Computed values

optPBE-vdW predicts that 6H hexagonal perovskite Ba3SrTa2O9 (at a pressure of 6 GPa) has a volume per atom of 15.9 A^3/atom. When Ba3SrTa2O9 (P63/m) at ambient pressure is measured, the volume is 16.35 Å³/atom (diffraction). HSE predicts that Fr2AgGa3F12 in R-3m has a calculated E_gap of 4.69 eV. HSE06+SOC predicts that orthorhombic CaAg2GeSe4 in I222 has an a-axis Seebeck coefficient αa (undoped, T = 300 K) of -324 uV/K, an a-axis Seebeck coefficient αa (undoped, T = 600 K) of -133 uV/K, an a-axis Seebeck coefficient αa (undoped, T = 900 K) of -72 uV/K, an intrinsic b-axis thermopower at room temperature of -565 uV/K, an intrinsic b-axis thermopower at 600 K of -356 uV/K and an intrinsic b-axis thermopower at 900 K of -273 uV/K. HSE gives a (001)-oriented surface of orthorhombic Na4LiI5 in Immm (film thickness 11.2 Å) a calculated smallest direct gap of 4.111 eV. r²SCAN gives orthorhombic Cd3BeO4 in Pmn21 (at 600 kelvin) a lattice thermal conductivity along the a axis within a single 100 nm grain of 1.9 W m⁻¹ K⁻¹, a lattice thermal conductivity κL of an individual 100 nm crystallite along the b axis of 1.5 W m⁻¹ K⁻¹ and a single-grain lattice thermal conductivity κl (c axis, 100 nm grain) of 2.3 W m⁻¹ K⁻¹. r²SCAN gives monoclinic Ni3RuSi4 in Pm an average interband ε₂ between 800 and 2500 nm of 19. r2SCAN+SOC gives holes in the valence band of triclinic CsS3 in P-1 a thermoelectric power at room temperature and a carrier density of 1e+18 cm⁻³ of 632 uV/K, a thermoelectric power at room temperature and a carrier density of 1e+19 cm⁻³ of 434 uV/K and a thermoelectric power at room temperature and a carrier density of 1e+20 cm⁻³ of 236 uV/K. r2SCAN+SOC predicts that trigonal BiInWO6 in P-31c has a conductivity-to-relaxation-time ratio (undoped, a direction, 900 K) of 0.00033 ×10¹⁸ per Ω m s and an intrinsic c-axis conductivity normalised by the relaxation time τ at 900 K of 0.00033 ×10¹⁸ per Ω m s. r²SCAN gives AlCmO3 in R-3c a nearest-neighbour Al–O distance of 1.90 Å and a closest curium–oxygen separation of 2.37 Å. r2SCAN+rVV10 with HSE06 band edges predicts that interstitial Cd in HgCd3Cl8 in R-3m has a number of unpaired spins in charge state +2 of 0.00, a number of unpaired spins in charge state +1 of 1 and a number of unpaired spins in charge state 0 of 0.00. HSE predicts that monoclinic Mg3WN4 in Cm has a calculated smallest direct band-gap energy Eg,dir of 4.26 eV, a calculated energy gap including spin-orbit interaction of 4.26 eV, a D_calc of 5.04 g/cm^3 and a decomposition energy (negative if stable) of 29 meV per atom. r2SCAN+rVV10 predicts that Bi2Se3 in P63mc has a sliding energy barrier of 1.83 meV/Å^2 and an energy barrier for interlayer sliding at the more resistant gap if two exist of 1.83 meV/Å^2. r²SCAN gives monoclinic AgGeO(AsO4) in C2/c a vibrational Helmholtz energy A_vib at 50 K of 70 meV per atom, a vibrational Helmholtz energy A_vib at 100 K of 68 meV per atom, a vibrational Helmholtz energy A_vib at 200 K of 58 meV per atom, a vibrational Helmholtz energy A_vib at 298 K of 41 meV per atom, a vibrational Helmholtz energy A_vib at 600 K of -47 meV per atom and a vibrational Helmholtz energy A_vib at 1000 K of -219 meV per atom. GGA-PBEsol predicts that tetragonal CrZn in P4/nmm has a calculated E_gap of 0.00 eV. r²SCAN predicts that monoclinic Ca2Ir2Al in C2/c has an elastic stiffness constant C46 of 1.5 GPa. HSE predicts that neutral antisite Se on the Bi sublattice (site 1 of 2) in parkerite-type Ni3Bi2Se2 (28-atom cell, chemical potentials of the pure elements) (remark: doubtful: it includes the strain energy of another functional's geometry) has a defect formation enthalpy ΔHf of 0.59 eV. r²SCAN gives cubic PtIn2 in Fm-3m a Pt-projected mean phonon frequency of 97 1/cm and an In-projected mean phonon frequency of 117 1/cm. r2SCAN+rVV10, against HSE06's band edges predicts that Ni on As's site in TlAgPbAs2S5 in P-1 has a defect donor level below the conduction band edge of 1.71 eV, an acceptor ionisation energy (EA − EV) of 0.75 eV and a min(ET − EV, EC − ET) for the deepest defect level of 0.75 eV. r²SCAN gives CuGaTeS in I212121 a dE_g/dP of 46.7 meV/GPa, a calculated V(dE_g/dV) of -3.11 eV, a calculated direct-gap volume deformation potential aV of -3.11 eV and a bulk modulus B of 66.5 GPa. r2SCAN+rVV10 predicts that orthorhombic HgCdTe2 in Pnma (at 300 kelvin) has a lattice thermal conductivity along the a axis within a single 100 nm grain of 0.20 W m⁻¹ K⁻¹, a lattice thermal conductivity κL of an individual 100 nm crystallite along the b axis of 0.63 W m⁻¹ K⁻¹ and a single-grain lattice thermal conductivity κl (c axis, 100 nm grain) of 0.17 W m⁻¹ K⁻¹. r²SCAN predicts that cubic NbFe4Al in F-43m has a modulus of elasticity in shear of 95.5 GPa, a Young's modulus (Y) of 237 GPa, a Poisson's ratio of 0.24, a D_calc of 7.28 g/cm^3, a bulk modulus B of 153 GPa and a universal anisotropy index A^U of 0.19. r²SCAN gives monoclinic Y3PtGe3 in C2/m a color coordinate L* of 72, a color coordinate a* of -1, a yellowness (b*) of 0.00 and a CIELAB chroma C* of 1. r²SCAN predicts that Zr5C2N3 in P-6m2 (on the lattice of Nb5C2N3) has an ab-plane electron-phonon resistivity at room temperature of 52.34 μΩ·cm, an e-ph resistivity at room temperature (I ∥ c) of 24.39 μΩ·cm, a λ of 0.620 and an electron mean free path (EMFP) at room temperature of 4.055 nm. r²SCAN gives Ag2CdSiSe2S2 in C2 a frequency of the highest phonon mode of 518 1/cm, a highest zone-center longitudinal optical phonon frequency of 518 1/cm, a centroid of the phonon DOS of 176 1/cm, a TD derived from the average phonon frequency of 337 K, a largest gap in the phonon spectrum of 94 1/cm and a ZPE of 32.7 meV per atom. r²SCAN predicts that orthorhombic SnB5O7F3 in Cmc21 has an αe of 13.3, a Fröhlich α (holes) of 9.56 and a mean LO phonon frequency ωLO of 41 meV. r2SCAN+rVV10 predicts that glassy Se69Te24In7 (remark: a learned potential made the glass) has a material density of 4.89 g/cm^3. r2SCAN+U+rVV10 gives trigonal CoHfBr6 in P-31c an electron effective mass in the ab plane of 11 m0. BEEF-vdW predicts that orthorhombic La2ZrTiSiGe in P2221 (m/n superlattice, m = 1, n = 1) (remark: doubtful: it includes the strain energy of another functional's geometry) has a formation energy of -0.59 eV/atom. HSE12 predicts that rhombohedral CdHgSeTe in R3m ((0001) in-plane biaxial strain of +2%) has a calculated smallest direct gap of 0.484 eV, a strain energy of 6.418 meV per atom and an average in-plane stress (tensile positive) of 1.578 GPa. r2SCAN+U+rVV10 predicts that monoclinic YCrBr6 in C2 has a mean Bader basin volume V_Bader of Y of 14.6 Å^3, a mean Bader basin volume V_Bader of Cr of 10.2 Å^3 and a mean Bader basin volume V_Bader of Br of 36.2 Å^3. r²SCAN predicts that tetragonal Sc5Rh4Au in P4/mmm has a plasma frequency of 4.36 eV, an RMS Fermi velocity of 5.89 ×10⁵ m/s, an electrical resistivity times electron MFP of 16.9 ×10⁻¹⁶ Ω m², a lowest Drude plasma frequency of 3.92 eV, a largest principal value of ωp of 5.11 eV and a ρλ product along the best axis of 13.2 ×10⁻¹⁶ Ω m². r2SCAN+rVV10 predicts that Ba2GeTe5 in Pnma has an occupied Te 5s band centre relative to EF of -11.49 eV, a number of electrons in occupied 5p states per Te atom of 4.6 and an occupied Te 5p band centre relative to EF of -2.96 eV.